Computed values

DFT-r2SCAN run on monoclinic NaAsTe2 in C2/c, monoclinic finished: formation energy per atom = -0.44 eV per atom
PET-OMAD, quasi-harmonic to first order (on a structure that the potential relaxed and DFT didn't) run on cubic Sc2OsAl in Fm-3m, cubic finished: average linear thermal expansion coefficient at 300 K (machine-learning potential) = 9.2 ppm/°C, linear thermal expansivity α averaged over 300–1000 K with a machine-learned force field = 9.8 ppm/°C, Grüneisen γ (300 K, ML potential) = 1.55, lattice thermal expansion coefficient (1/a)(da/dT) at 300 K with an ML potential = 9.2 ppm/°C, linear thermal expansion coefficient along the b axis at 300 K from a machine-learned potential = 9.2 ppm/°C, linear thermal expansion coefficient αc at 300 K calculated with a machine learning interatomic potential = 9.2 ppm/°C
DFT-r2SCAN run on tetragonal CeOs4B4 in P4_2/nmc, tetragonal finished: mass per unit volume = 14.52 g/cm^3, decomposition energy ΔEd (compound minus competing phases) = 113 meV per atom, E_coh per atom = 7.16 eV per atom, electronic DOS g(EF) = 0.26 per eV per atom
DFT-r2SCAN run on cubic BaSrYNbO6 in F-43m, cubic finished: mass per unit volume = 5.63 g/cm^3, decomposition energy ΔEd (compound minus competing phases) = 37 meV per atom, E_coh per atom = 6.50 eV per atom
DFT-PBEsol run on BN in F-43m, -2% biaxial strain in the (110) plane finished: lowest zone-centre optic mode frequency (negative when imaginary) = 1058 cm-1, lattice thermal conductivity at 300 K, averaged over x, y and z = 1024 W/mK, mean κ_lat of the monoisotopic crystal at T = 300 K = 2106 W/mK; vs experiment: unstrained BN (cubic, F-43m): thermal conductivity 6 W/(cm K) (polycrystal)
DFT-PBEsol run on tetragonal HfZrN in P-42_1m, tetragonal, 2/2 SL finished: mass per unit volume = 10.20 g/cm^3, average nearest-neighbor distance ⟨dNN⟩ = 2.222 angstrom, a-axis lattice constant = 5.331 angstrom, cell parameter along the c axis = 6.500 angstrom, Hf–neighbour distance averaged over the 3 closest atoms = 2.219 angstrom, Zr–neighbour distance averaged over the 3 closest atoms = 2.252 angstrom
DFT-PBE run on tetragonal La2MgMnO6 in I4/m, tetragonal finished: mass per unit volume = 6.35 g/cm^3, decomposition energy ΔEd (compound minus competing phases) = -56 meV per atom, E_coh per atom = 6.11 eV per atom
PET-MAD-S 1.6 (machine-learned potential) run on tetragonal ZrO2 in P4_2/nmc, tetragonal, at 5 GPa finished: average volume per atom = 11.0 Å3/atom; vs experiment: ZrO2 (P42/nmc) at ambient pressure: volume 11.13 Å³/atom (diffraction)
r2SCAN+rVV10 run on rhombohedral Na4SrP2 in R-3m, rhombohedral finished: average volume per atom = 23.5 Å3/atom
r2SCAN+rVV10 run on anti-Ruddlesden-Popper Sr4Sb2O in I4/mmm, tetragonal, fixed Sr4Bi2O cell finished: calculated Eg^dir = 1.470 eV
DFT-HSE06 run on CdAl2O(BO3)2 in R32 finished: calculated minimum direct band gap = 5.48 eV
PET-OMAD-S (machine-learned potential) run on tetragonal In2GaAs3 in I-4m2, tetragonal finished: compression modulus = 56 GPa
DFT-PBEsol run on trigonal TaAl in P-3m1, trigonal finished: mass per unit volume = 10.19 g/cm^3, average nearest-neighbor distance ⟨dNN⟩ = 2.812 angstrom, a-axis lattice constant = 2.899 angstrom, cell parameter along the c axis = 9.311 angstrom, mean Ta-site bond distance (CN = 12) = 2.911 angstrom
DFT-PBE run on W3Ti2 in I4/mmm finished: DOS near EF (about ±0.2 eV) = 1.159 states/eV per atom
DFT-r2SCAN run on trigonal Ba6PdPt in P312, trigonal finished: solar absorptance αs (flat surface) = 47 %, localised surface plasmon Q factor (−ε1/ε2) for 633 nm light = 0.71, reflectivity at 633 nm = 59 %, visible light transmission (VLT) at 10 nm film thickness = 55 %
DFT-PBE run on hexagonal MoIr6Sn in P-6m2, hexagonal finished: mass per unit volume = 18.65 g/cm^3, E_coh per atom = 6.79 eV per atom, electronic DOS g(EF) = 0.70 per eV per atom
PBE+D3(BJ) run on orthorhombic AgNO2 in Imm2, orthorhombic, two-dimensional crystal, thickness 1 layer finished: cleaving energy = 0.41 J/m^2
DFT-r2SCAN run on monoclinic LaB2N3 in Cm, monoclinic finished: decomposition energy ΔEd (compound minus competing phases) = 13 meV per atom
r2SCAN+U run on t-LiMnO2 finished: mass per unit volume = 4.22 g/cm^3; vs experiment: LiMnO2 (orthorhombic, Pmmn): density 4.2 g/cm³
r2SCAN, from the optical spectrum run on Nb3Mo2 in I4/mmm finished: Drude plasma energy ħω_p = 7.44 eV
GW (G0W0 from PBE) run on cubic K2Te in Fm-3m, cubic finished: calculated band gap = 3.73 eV
DFT-r2SCAN run on rhombohedral Yb2Ni7 in R-3m, rhombohedral finished: formation energy per atom = -0.25 eV per atom
vdW-DF-cx run on RuRhPtNi in Pmmm finished: DOS near EF (about ±0.2 eV) = 1.717 states/eV per atom, average band velocity magnitude at EF = 2.838 10⁵ m/s, spin polarization near the Fermi level = -6.11 %, maximum local spin moment = 0.224 Bohr magnetons
DFT-PBE run on orthorhombic PdCl2 in Pnnm, orthorhombic finished: average volume per atom = 32.3 Å3/atom
DFT-r2SCAN run on tetragonal Zr4RhAs in I422, tetragonal finished: mass per unit volume = 7.62 g/cm^3, decomposition energy ΔEd (compound minus competing phases) = 49 meV per atom, E_coh per atom = 5.98 eV per atom, electronic DOS g(EF) = 0.73 per eV per atom
DFT-HSE06 run on monoclinic KNiF4 in P2_1/c, monoclinic finished: calculated minimum direct band gap = 3.14 eV
the Bethe-Salpeter equation (on r2SCAN's bands) run on tetragonal Ba2SrO3 in I4/mmm, tetragonal finished: lowest singlet exciton binding energy from the Bethe–Salpeter equation = 0.390 eV
PET-OMat-S+D3(BJ) (machine-learned potential) run on monoclinic Ga5AlP4As2 in Cm, monoclinic finished: modulus of rigidity (Hill average) = 46.13 GPa, Young's modulus E in the Hill approximation = 115.4 GPa, Poisson's ratio (Voigt–Reuss–Hill average) = 0.251, empirically estimated Vickers hardness = 6.966 GPa, vL (polycrystal) = 5.696 km/s, polycrystalline shear wave velocity = 3.286 km/s
r2SCAN+U run on LaFeO4 in Cmc21 finished: mass per unit volume = 6.01 g/cm^3, electronic DOS g(EF) = 0.276 per eV per atom
r2SCAN+rVV10 run on rhombohedral NaCdCl3 in R-3, rhombohedral, non-spin-polarized finished: formation energy per atom = -1.71 eV per atom
DFT-PBEsol run on KO3Cl phase II in R3m finished: lowest zone-centre optic mode frequency (negative when imaginary) = 94.13 cm-1
r2SCAN+rVV10 run on tetragonal ScAg2Zn3 in P4/mmm, tetragonal (remark: the magnetic order is undecided) finished: maximum local magnetic moment = 0.12 Bohr magnetons, net magnetization = 0.02 T, magnitude of the spin polarization at the Fermi level = 28 %, energy change from FM to the most stable non-FM ordering = 1 meV per magnetic atom